Computed values

Formula; Symmetry; System; measured; Theory; Result
Sc5Zn2Sb; I4/mcm; -; -; DFT-r2SCAN; "PDOS(EF) of scandium 3d orbitals per eV per atom of Sc 0.94; PDOS(EF) of zinc 3d orbitals per eV per atom of Zn 0.025; PDOS(EF) of antimony 5s orbitals per eV per atom of Sb 0.007; PDOS(EF) of antimony 5p orbitals per eV per atom of Sb 0.039"
RaSrS2; R-3m; -; -; DFT-HSE06; "computed minimum vertical gap between the valence and conduction bands 3.51 eV; computed band gap including spin-orbit coupling 3.20 eV; computed smallest same-k valence-to-conduction gap with SOC 3.40 eV"
SmZnTl; P63/mmc; (11-24) slab, SmZnTl-terminated, with SmZnTl beneath; -; DFT-r2SCAN; γ_surf 1.00 J m-2
AlGaAs2(110) with an YIr overlayer; -; -; -; DFT-r2SCAN; energy per unit interface area -0.08 J m-2
CaCdOS; P63mc; -; -; SG4; "elastic stiffness constant C13 49.61 GPa; elastic stiffness constant C33 106.6 GPa; elastic stiffness constant C44 27.59 GPa; VRH Poisson's ratio 0.319; polycrystalline longitudinal elastic wave velocity vl 4.998 km s⁻¹; transverse wave speed cT in a polycrystalline solid 2.578 km s⁻¹"
FeCoPtNi; P2/m; -1% equibiaxial strain in (100); unstrained FeCoPtNi (alloy, Fm-3m): saturation moment per atom 1.452 μB (50 K, isothermal magnetization); DFT-PBEsol; net magnetization 1.35 μB/atom
Hf2Pd3Zn; P4mm; -; -; Eliashberg theory (on r²SCAN's linear response, with PBEsol's spin-orbit correction); "electronic heat capacity coefficient calculated with r2SCAN, after any correction for spin-orbit interaction 6.90 mJ/(mol K²); anisotropic Migdal–Eliashberg critical temperature Tc (r²SCAN, SOC-corrected where applicable) 0.3 K; electron-phonon mass enhancement parameter λ at the r2SCAN level, after any spin-orbit coupling correction 0.34; r2SCAN superconducting transition temperature from isotropic Eliashberg theory including any spin-orbit correction 0.0 K; λep⟨(ħω)²⟩ 59.9 meV²; ω_log (r2SCAN, with any SOC correction) 10.6 meV"
ZrPt12Sn3; P4/mmm; -; -; DFT-r2SCAN; bulk modulus 224 GPa
KCsMg2As2; P4mm; -; -; DFT-HSE06; computed minimum direct band gap 1.786 eV
Y3Zr3NiTe2; P-62m; -; -; DFT-r2SCAN; "interband ε2 at 3 eV 14; interband ε2 at 5 eV 10"
KCuHfSe3; Cmcm; -; -; DFT-r2SCAN; "crystallographic density Dx 5.96 g/cm³; formation energy ΔEcp relative to the most competing phases -25 meV/atom; cohesion energy 4.41 eV atom⁻¹"
Ba4SrAl5Ge; P-6m2; -; -; DFT-r2SCAN; volume per atom 30.6 Å^3/atom